{"compound": "PtPd", "space_group": "P6_3/mmc", "method": "revTPSS", "density of states N(E) averaged over approximately EF ± 0.2 eV [states/eV per atom]": 1.832, "mean carrier speed at the Fermi energy [10⁵ m/s]": 3.037}
{"compound": "Ir2Cu3Al3", "space_group": "P3m1", "method": "revTPSS", "density of states N(E) averaged over approximately EF ± 0.2 eV [states/eV per atom]": 0.341}
{"compound": "Ti2Zr2O", "space_group": "P4/mmm", "method": "SCAN", "density of states N(E) averaged over approximately EF ± 0.2 eV [states/eV per atom]": 1.019}
{"compound": "VGe2", "space_group": "P6_222", "method": "LDA", "remark": "doubtful: the average over energy may be far from the value at the Fermi level itself, and can even change the other way", "density of states N(E) averaged over approximately EF ± 0.2 eV [states/eV per atom]": 0.619}
{"compound": "Fe2Au6Ni", "space_group": "C2/m", "method": "mBEEF", "density of states N(E) averaged over approximately EF ± 0.2 eV [states/eV per atom]": 0.461, "degree of spin polarisation around EF [%]": -39.97, "maximum local spin moment [μB]": 3.335}
{"compound": "MgYAu2Cd2", "space_group": "P-3m1", "system": "(0001) biaxial strain, ε = +1.5%", "method": "LDA", "density of states N(E) averaged over approximately EF ± 0.2 eV [states/eV per atom]": 0.488, "energy relative to the unstrained structure [meV/atom]": 6.512, "average in-plane stress (σxx + σyy)/2 (tensile > 0) [GPa]": 3.286}
{"compound": "monoclinic WP2", "system": "(100) biaxial strain, ε = +1.5%", "method": "r²SCAN+SOC", "density of states N(E) averaged over approximately EF ± 0.2 eV [states/eV per atom]": 0.269}
{"compound": "L10 NiPt", "space_group": "P4/mmm", "method": "GGA-PBEsol", "density of states N(E) averaged over approximately EF ± 0.2 eV [states/eV per atom]": 1.561, "mean carrier speed at the Fermi energy [10⁵ m/s]": 3.094, "degree of spin polarisation around EF [%]": -40.00, "maximum local spin moment [μB]": 0.664, "measured": "Ni0.5Pt0.5 (alloy, Fm-3m): ordered moment = 0.28 μB (for Ni, magnetic diffuse neutron scattering)"}
{"compound": "epsilon1-Cu3Ge", "system": "(001) biaxial strain, ε = +1%", "method": "GGA-PBEsol", "density of states N(E) averaged over approximately EF ± 0.2 eV [states/eV per atom]": 0.268, "energy relative to the unstrained structure [meV/atom]": 1.219, "average in-plane stress (σxx + σyy)/2 (tensile > 0) [GPa]": 1.800}
{"compound": "Y2IrPd3", "space_group": "R-3m", "method": "r²SCAN", "density of states N(E) averaged over approximately EF ± 0.2 eV [states/eV per atom]": 0.721}
{"compound": "TiVZn4", "space_group": "P4/mmm", "method": "HSE", "density of states N(E) averaged over approximately EF ± 0.2 eV [states/eV per atom]": 0.406}
{"compound": "Cd2SnSiSb4", "space_group": "I-42m", "method": "HSE", "density of states N(E) averaged over approximately EF ± 0.2 eV [states/eV per atom]": 0.040}
{"compound": "SrRhSi6", "space_group": "P4/mmm", "method": "MS-PBEl", "density of states N(E) averaged over approximately EF ± 0.2 eV [states/eV per atom]": 0.163}
{"compound": "ZrCoNi", "space_group": "Cmcm", "method": "GGA-PBEsol", "density of states N(E) averaged over approximately EF ± 0.2 eV [states/eV per atom]": 0.877, "G_VRH [GPa]": 57.13, "isotropic Young's modulus in the Voigt–Reuss–Hill (VRH) scheme [GPa]": 155.6, "Voigt-Reuss-Hill Poisson ratio ν_VRH": 0.361, "polycrystalline P-wave velocity [km s⁻¹]": 5.590, "polycrystalline shear wave velocity [km s⁻¹]": 2.604}
{"compound": "La2AsSb", "space_group": "P4/mmm", "system": "(110) surface, 15.7 Å film", "method": "GGA-PBEsol", "density of states N(E) averaged over approximately EF ± 0.2 eV [states/eV per atom]": 0.097}
{"compound": "ZrNb3C3", "space_group": "R3m", "method": "MS0", "density of states N(E) averaged over approximately EF ± 0.2 eV [states/eV per atom]": 0.507}
{"compound": "La4YSe5 (001)", "space_group": "I4/m", "system": "11.9 Å thick", "method": "HSE12s", "remark": "doubtful", "density of states N(E) averaged over approximately EF ± 0.2 eV [states/eV per atom]": 0.484}
{"compound": "SrScAu2Ga2", "space_group": "P-3m1", "method": "r²SCAN+SOC", "density of states N(E) averaged over approximately EF ± 0.2 eV [states/eV per atom]": 0.425}
{"compound": "TiSnPtSe6", "space_group": "P3m1", "method": "LDA", "density of states N(E) averaged over approximately EF ± 0.2 eV [states/eV per atom]": 0.225}
{"compound": "Pd2Co3Pt2Ni", "space_group": "I-4m2", "system": "(100) biaxial strain, ε = +1.5%", "method": "HSE", "remark": "doubtful: the cells may differ in a second way, such as a distortion that only some of them made, so their differences needn't come from the stated change", "density of states N(E) averaged over approximately EF ± 0.2 eV [states/eV per atom]": 0.291}
{"compound": "Ca2Pd3Sb (10-10)", "space_group": "P6_3/mmc", "system": "9.7 Å thick", "method": "TASK", "remark": "doubtful", "density of states N(E) averaged over approximately EF ± 0.2 eV [states/eV per atom]": 0.443}
{"compound": "RuNi2AgCu4", "space_group": "R-3m", "method": "BEEF-vdW", "density of states N(E) averaged over approximately EF ± 0.2 eV [states/eV per atom]": 0.841, "degree of spin polarisation around EF [%]": -38.83, "maximum local spin moment [μB]": 1.055}
{"compound": "Au4CuSi", "space_group": "P4/mmm", "method": "WC", "density of states N(E) averaged over approximately EF ± 0.2 eV [states/eV per atom]": 0.371}
{"compound": "B5N3Sb2", "space_group": "Imm2", "method": "LDA", "density of states N(E) averaged over approximately EF ± 0.2 eV [states/eV per atom]": 0.151}